First-principles data

compound & space group & system & functional & remark & result & expt. \\
\hline
YCu5 (0001)/BaMg2Bi2 (0001) & - & - & r²SCAN+rVV10 & - & shortest distance across 2.82 Å; interface dipole 1.12 eV & - \\
MgZn7Se8 & F-43m, cubic & titanium substituting for magnesium (TiMg) & r²SCAN with HSE06 band edges & further charges may be stable & zero phonon line (hole capture at charge 0) 1.63 eV; relaxation energy (hole capture at charge 0) 0.34 eV; mean phonon energy (hole capture at charge 0) 24 meV; lower bound on the Huang Rhys factor (hole capture at charge 0) 14.2; classical barrier to nonradiative capture (hole capture at charge 0) 1.20 eV; emission peak if radiative (hole capture at charge 0) 1.29 eV & - \\
(0001)-oriented corundum-type Mg4Ta2O9 surface & P-3c1, trigonal & terminated by Mg over 3 O, from the bulk band edges & HSE & - & surface electron affinity 0.51 eV & - \\
Rb2Zn2H4ClF & I4/mmm, tetragonal & - & PET-MAD-S 1.6 (machine-learned potential) & - & lowest optical phonon at the zone centre (negative if imaginary) -1178 cm⁻¹ & - \\
Co4CP & Fddd, orthorhombic & - & PBEsol+DMFT & - & largest lasting moment of a d shell in the paramagnet 0.159 μB; largest instantaneous moment of a d shell 1.412 μB; mass enhancement of the quasiparticles 1.428 & - \\
AuGaTe2 & P1, triclinic & ε_biax = +1% in the (001) plane & rVV10 & - & lowest optical phonon at the zone centre (negative if imaginary) 24.65 cm⁻¹ & - \\
Sr2IrGa2 & C2/m, monoclinic & - & HSE & - & energy of formation -0.49 eV/atom & - \\
SrNi4Zn8 & I4/mmm, tetragonal & nickel–zinc anti-site defect pair, charge: 0 & r²SCAN & - & energy to exchange two nearby atoms 0.36 eV & - \\
TaRh5Ga4 & P4/mmm, tetragonal & - & r²SCAN & - & energy of formation -0.71 eV/atom & - \\
perovskite KUO3 & - & - & HSE & - & sizes of the largest moments within atomic spheres (U) 0.90 μB & ordered moment 0.2 μB (for U, low-temperature neutron powder diffraction) \\
TiSn7O16 & Immm, orthorhombic & at 300 kelvin & r²SCAN & - & cubic forces at classical thermal displacements percent of harmonic 13; four phonon percent of heat carrying phonons scattering 4 & - \\
Sr2SbAs2 & P4/mbm, tetragonal & - & r²SCAN+rVV10 & - & states at the Fermi level per eV per atom of its element (Sr 4d) 0.26; states at the Fermi level per eV per atom of its element (Sb 5s) 0.14; states at the Fermi level per eV per atom of its element (Sb 5p) 0.27; states at the Fermi level per eV per atom of its element (As 4s) 0.008; states at the Fermi level per eV per atom of its element (As 4p) 0.91 & - \\
Cs2TiGe3O9 & P6_3/m, hexagonal & - & r²SCAN & - & gap slope with pressure 53.6 meV/GPa; theoretical gap slope with log volume -3.74 eV; theoretical least direct gap slope with log volume -4.02 eV; hydrostatic bulk modulus 69.9 GPa & - \\
Tm2Al3Si2 & C2/m, monoclinic & - & r²SCAN & - & elastic constant (C44) 95.6 GPa; elastic constant (C55) 72.2 GPa; elastic constant (C66) 72.8 GPa; elastic constant (C15) 5.0 GPa; elastic constant (C25) 4.5 GPa; elastic constant (C35) 3.7 GPa & - \\
EuPd3Al2 & P6/mmm & - & r²SCAN & - & interband ε2 (3 eV) 5.3; interband ε2 (5 eV) 5.9 & - \\
La2Rh3IrGa4 & P-4m2, tetragonal & - & r²SCAN & - & electrons per atom (filled shells, La 5d) 1.9; band centre from the Fermi level (filled shells, La 5d) -2.82 eV; electrons per atom (filled shells, La 4f) 0.2; band centre from the Fermi level (filled shells, La 4f) -1.91 eV; electrons per atom (filled shells, Rh 4d) 8.4; band centre from the Fermi level (filled shells, Rh 4d) -2.47 eV & - \\
Mg3Si2 & P4/mbm, tetragonal & - & HSE & - & bulk modulus 63 GPa & - \\
Ga2SnSb & I-42d, tetragonal & - & r²SCAN+rVV10 & - & electrons per atom (filled shells, Ga 4s) 1.2; band centre from the Fermi level (filled shells, Ga 4s) -6.32 eV; electrons per atom (filled shells, Ga 4p) 2.1; band centre from the Fermi level (filled shells, Ga 4p) -3.00 eV; electrons per atom (filled shells, Sn 5s) 1.3; band centre from the Fermi level (filled shells, Sn 5s) -7.14 eV & - \\
BaCa2Zn & P4/mmm, tetragonal & - & r²SCAN & - & energy of formation -0.08 eV/atom & - \\
Pd5ZnS & P4/mmm, tetragonal & - & r²SCAN & - & reflectance (450 nm) 55 %; reflectance (550 nm) 59 %; reflectance (633 nm) 64 %; reflectance (650 nm) 66 % & - \\
Co4InSn6 & I-42m, tetragonal & - & r²SCAN & - & quadrupole coupling size (In) 56.7 MHz; highest NQR line (In) 9.45 MHz & - \\
(100)-oriented Mn3Pt7 surface & C2/m, monoclinic & - & r²SCAN & - & work function 4.51 eV & - \\
Sr2AlSiBO7 & P2_1, monoclinic & - & r²SCAN & without LO-TO splitting & top optical phonon 1080 cm-1 & - \\
Sr2TeSe & R3m, rhombohedral & - & r²SCAN+rVV10 & - & bulk over shear modulus 1.71; longitudinal sound speed 3.91 km/s; transverse sound speed 2.25 km/s; mean sound speed 2.49 km/s; Debye temperature 230 K; minimum lattice thermal conductivity 0.45 W/(m K) & - \\